* niobium rhenium silicide (NbReSi) (Ima2): DFT-r2SCAN (remark: metallic, and in good metals electrons carry most of the heat) ratio of bulk modulus to shear modulus 2.26, longitudinal elastic wave velocity (vl) 6.02 km/s, shear wave velocity 3.17 km/s, Debye-averaged speed of sound 3.55 km/s, θD 429 K, κ_min 1.1 W m⁻¹ K⁻¹; vs experiment: NbReSi (hexagonal ZrNiAl-type, P-62m): Debye temperature 331 K (calorimetric, heat capacity)